Q: What does VASP (PBEsol with hybrid band edges) give for 700 °C-grown Ge with 10^20.42/cm³ Al doping?
A: The log10 of the p-type carrier density in 1/cm³ is 20.42 and the log10 of the solubility limit in cm⁻³ is 20.23.

Task: estimate the r2SCAN result for LaBiSe (I4/mmm).
Answer: net spin moment 0.00 μB per atom

Q: What does r2SCAN+rVV10 give for KNaV2N4 (P21/m)?
A: The ΔH_f is -0.94 eV atom⁻¹.

Task: estimate the r2SCAN result for YIrPb (P-62m).
Answer: incompressibility 118 GPa

Task: estimate the r2SCAN result for MoNiSi (Cmcm).
Answer: mean atomic volume 12.1 Å³/atom

Q: What does r2SCAN give for LaMoO3 (Pnma)?
A: The ρ is 7.11 g cm⁻³, the E_compound − E_competing phases is 75 meV atom⁻¹ and the cohesive energy (E_coh) is 6.43 eV atom⁻¹.

Q: What does PBEsol give for Mg2LiAu (Fm-3m) ((1,1) superlattice)?
A: The ΔH_f is -0.48 eV atom⁻¹.

Task: estimate the PBEsol result for Ti3InN (Pm-3m).
Answer: isotropic shear modulus μ (Hill approximation) 33.70 GPa, Hill Young's modulus E_H 94.72 GPa, elastic stiffness constant C11 192.4 GPa, elastic stiffness constant C12 154.3 GPa, elastic stiffness constant C44 49.43 GPa and Poisson's ratio (Voigt–Reuss–Hill average) 0.406

Task: estimate the r2SCAN result for fcc Pb.
Answer: mean atomic volume 31.0 Å³/atom
Experimentally, Pb (Fm-3m) has a volume of 30.32 Å³/atom (diffraction).

Q: What does r2SCAN+U give for Fe3CrO6 (Cm)?
A: The energy lowering from the most stable collinear to a non-collinear spin structure is 9.3 meV per magnetic atom, the non-collinear energy gain ΔE at fixed cell and atomic positions is 7.0 meV per magnetic atom, the stabilisation energy of non-coplanar magnetic order with respect to the lowest-energy planar or collinear order is 0.0 meV per magnetic atom, the energy lowering from the trial's own spin structure to the most stable one found, whether collinear or non-collinear is 9.3 meV per magnetic atom, the spin-spin angle θ_ij of the nearest noncollinear pair is 87 deg and the resultant moment per magnetic site with spin orientations relaxed is 0.38 Bohr magnetons.

Task: estimate the LDA result for fluorite-type LuH2 (Fm-3m) (P = 2 GPa).
Answer: mean atomic volume 9.7 Å³/atom
Experimentally, LuH2 (Fm-3m) at ambient pressure has a volume of 10.62 Å³/atom (diffraction).

Task: estimate the r2SCAN result for LiRhGeO4 (Imma) (metal: Li).
Answer: reduction potential vs. Li 2.59 V, theoretical Li capacity of the first reduction plateau 163 mAh/g, oxidation potential vs. Li metal 3.45 V and Q_ox (first step, Li extraction) 109 mAh/g

Task: estimate the PBE result for Cs2TlBi (C2/c).
Answer: ΔH_f -0.29 eV atom⁻¹

Q: What does r2SCAN+rVV10 give for NbSBr (I-4m2)?
A: The maximum on-site magnetic moment is 0.29 Bohr magnetons, the spontaneous magnetization is 0.00 T and the min(E_non-FM) − E_FM is -2 meV per magnetic atom.

Q: What does PBEsol give for rutile SnO2 (P42/mnm)?
A: The elastic stiffness constant C33 is 401.6 GPa, the elastic stiffness constant C44 is 88.79 GPa and the Poisson's ratio (Voigt–Reuss–Hill average) is 0.302.
In the lab, SnO2 (P42/mnm) shows a C33 of 449.6 GPa (single crystal), a C44 of 103.1 GPa (single crystal, 300 K) and a Poisson's ratio of 0.29 (single crystal, Voigt-Reuss-Hill average of ultrasonic elastic constants).

Q: What does SevenNet-l3i5 (machine-learned potential) give for SiGe5N8 (Pm)?
A: The formation energy referenced to the P63/m phases of Si3N4 and Ge3N4 is 13.87 meV atom⁻¹.

Q: What does r2SCAN give for BiSeCl (C2/m)?
A: The high-frequency dielectric constant is 6.56.

Task: estimate the PBEsol, at 300 K with vibrations result for EuRu4P12 (Im-3).
Answer: atomic volume at 300 K with phonon contributions (PBEsol) 15.26 Å³/atom

Task: estimate the a learned potential, which relaxed it where DFT didn't result for Tc2CH (P63/mmc).
Answer: relaxed volume (MLIP only) 8.80 Å³/atom, MLFF formation energy at the MLFF-optimized geometry -0.022 eV atom⁻¹ and MLIP E_hull (MLIP-relaxed structure) 105 meV atom⁻¹

Q: What does derived from G0W0@HSE06 give for MgZnTeSe (R3m)?
A: The G0W0 correction to the HSE06 band gap is 0.67 eV.

Task: estimate the PET-MAD-S 1.6 (machine-learned potential) result for RbTe2Se6 (R-3m).
Answer: isotropic shear modulus μ (Hill approximation) 4.36 GPa, Hill Young's modulus E_H 12.29 GPa, elastic stiffness constant C11 29.42 GPa, elastic stiffness constant C12 19.21 GPa, elastic stiffness constant C13 15.74 GPa and elastic stiffness constant C33 43.31 GPa

Task: estimate the HSE06 result for RbF3 (R-3m).
Answer: calculated band gap E_g 4.44 eV

Q: What does r2SCAN+rVV10 give for Cs2Sn2O3 (R-3m)?
A: The calculated band gap E_g is 1.14 eV.

Q: What does r2SCAN give for Ba2PdAg (Fm-3m)?
A: The ΔH_f is -0.38 eV atom⁻¹.